DFT results

compound; symmetry; case; expt.; theory; remark; result
Li2ScSbO; P4/mmm; -; -; hybrid DFT (HSE06); -; calculated VBM–CBM gap 0.0 eV
Ta2NbRh; P42/mmc; -; -; DFT (r2SCAN); -; bulk elastic modulus 230 GPa
AuGe; P63/mmc; -; -; DFT (r2SCAN); -; "imaginary part of the interband dielectric function at 0.5 eV 18; imaginary part of the interband dielectric function at 0.75 eV 28; imaginary part of the interband dielectric function at 1 eV 38; imaginary part of the interband dielectric function at 1.25 eV 46; imaginary part of the interband dielectric function at 1.5 eV 49; imaginary part of the interband dielectric function at 2 eV 27"
Pd3CuZn2; P4/mmm; -; -; DFT (r2SCAN); -; "Pd 4d partial density of states at the Fermi level per eV per Pd atom 0.15; Cu 3d partial density of states at the Fermi level per eV per Cu atom 0.11; Zn 3d partial density of states at the Fermi level per eV per Zn atom 0.006"
Tl2Ag5F12; P-1; -; -; hybrid DFT (HSE06); -; "maximum absolute site-projected moment within Ag spheres 0.58 μ_B; maximum absolute site-projected moment within F spheres 0.10 μ_B"
a-As–Sb–Te (6 at.% As, 8 at.% Sb and 86 at.% Te); -; -; -; r²SCAN+rVV10; "a learned potential made the glass; this method failed its lab check; its conductivities tend to be low"; "κAF at 100 K 0.137 W m⁻¹ K⁻¹; κAF at 150 K 0.142 W m⁻¹ K⁻¹; κAF at 200 K 0.143 W m⁻¹ K⁻¹; κAF at 250 K 0.144 W m⁻¹ K⁻¹; κAF at 400 K 0.145 W m⁻¹ K⁻¹; κAF at 500 K 0.145 W m⁻¹ K⁻¹"
RbAcMo2O8; P4/nnc; -; -; DFT (r2SCAN); -; "shortest Mo–O bond length 1.77 Å; shortest Ac–O bond length 2.59 Å; shortest Rb–O bond length 3.08 Å"
Ca4SnBiH; Cmcm; -; -; r²SCAN+rVV10; -; "EFG tensor eigenvalue Vzz for H -0.28 ×10²¹ V/m²; electric field gradient asymmetry η at the hydrogen nucleus 0.05; absolute value of eQV_zz/h at the hydrogen nucleus 0.019 MHz; maximum hydrogen nuclear quadrupole resonance (NQR) frequency 0.015 MHz"
BaAgRhCl6; P312; -; -; r²SCAN+rVV10 shifted to the HSE06 gap; -; "real part of the refractive index at 589 nm with the electric field perpendicular to c 1.99; nc(589 nm) 1.94"
a-LaO (atomic ratio La:O = 40:60); -; Ir atom occupying a La site, site average; -; hybrid DFT (HSE06); "this method missed its lab check; a learned potential made the glass"; "vertical defect level above Ev, charge state +2 to +1 2.86 eV; EC − Et, vertical transition +2 → +1 1.95 eV; vertical defect level above Ev, charge state +1 to +2 0.80 eV; EC − Et, vertical transition +1 → +2 4.01 eV; vertical defect level above Ev, charge state +1 to 0 3.29 eV; EC − Et, vertical transition +1 → 0 1.52 eV"
BaSrF4; P4/mmm; -; -; r²SCAN + SOC; -; "valence-band spin-splitting energy 0.00 meV; VB spin-splitting coefficient α 0.00 eV Å; conduction-band spin splitting 0.00 meV; k-linear conduction-band spin-splitting coefficient 0.00 eV Å"
PrFeGe3; I4mm; -; -; DFT (r2SCAN); metallic, and in good metals electrons carry most of the heat; "bulk modulus divided by modulus of rigidity 1.72; longitudinal sound velocity vL 4.60 km s⁻¹; transverse acoustic velocity 2.63 km s⁻¹; vm 2.92 km s⁻¹; θD 327 K; theoretical minimum κL 0.77 W m⁻¹ K⁻¹"
InF3; R-3c; (01-15) slab, top layer a half-occupied layer of In, then F, from the bulk band edges; -; hybrid DFT (HSE06); -; surface electron affinity χ 5.9 eV
LiNa2VSe4; I-42m; -; -; DFT (LDA); -; mh* (harmonic average over directions) 0.663 m_e
δ-GaSe; P63mc; -; GaSe (P63mc): band gap = 3.5 eV (film, 1 layer, 77 K, scanning tunnelling spectroscopy); HSE06+D3(BJ); -; calculated VBM–CBM gap 1.9 eV
ScTi3Ni4; R-3m; -; -; DFT (r2SCAN); -; "wavelength of the reflectance dip 600 nm; dip reflectivity R_dip 42 %"
ZrCdAg2; I-4m2; -; -; DFT (PBEsol); -; Poisson's ratio (Voigt–Reuss–Hill average) 0.371
diamond-cubic C; -; interstitial vanadium diffusion, 1+ charge state; -; DFT (r2SCAN); -; migration energy for three-dimensional diffusion 3.09 eV
CuHg2InTe4; I-42m; -; -; PET-OMAD-S (machine-learned potential); without LO-TO splitting; ω_max(Γ) 170 cm⁻¹
C5HF4N; Pnma; -; -; r²SCAN+rVV10; -; "2p-projected electron count per C site in the occupied bands 2.3; band center ε_2p − E_VBM of occupied C states -5.78 eV; 1s-projected electron count per H site in the occupied bands 0.7; band center ε_1s − E_VBM of occupied H states -6.29 eV; 2p-projected electron count per N site in the occupied bands 3.6; band center ε_2p − E_VBM of occupied N states -3.84 eV"
Ti3MoCu2; P4/mmm; -; -; r²SCAN+SOC; -; formation energy from the elements -0.1 eV atom⁻¹
IrN2; P21/c; +2.4% uniaxial strain along [010], other dimensions held; -; SevenNet-l3i5 (machine-learned potential); -; lowest zone-center optical phonon frequency (negative if imaginary) 114.9 cm⁻¹
K3Ca2UTe6; C2/m; absolute temperature 300 K; -; r²SCAN+rVV10; -; "κL ∥ a (within one 100 nm grain) 1.7 W m⁻¹ K⁻¹; single-grain lattice thermal conductivity κl (b axis, 100 nm grain) 1.4 W m⁻¹ K⁻¹; single-grain lattice thermal conductivity κl (c axis, 100 nm grain) 1.2 W m⁻¹ K⁻¹"
CoPd4Pt3; C2/m; -; -; DFT (r2SCAN); -; "plasma frequency ωp 5.26 eV; root mean square (RMS) electron velocity on the Fermi surface 3.99 ×10⁵ m/s; ρ0 × λ 8.43 ×10⁻¹⁶ Ω m²; lowest Drude plasma frequency 3.84 eV; maximum Drude plasma frequency 6.32 eV; ρλ along the most favorable axis 5.81 ×10⁻¹⁶ Ω m²"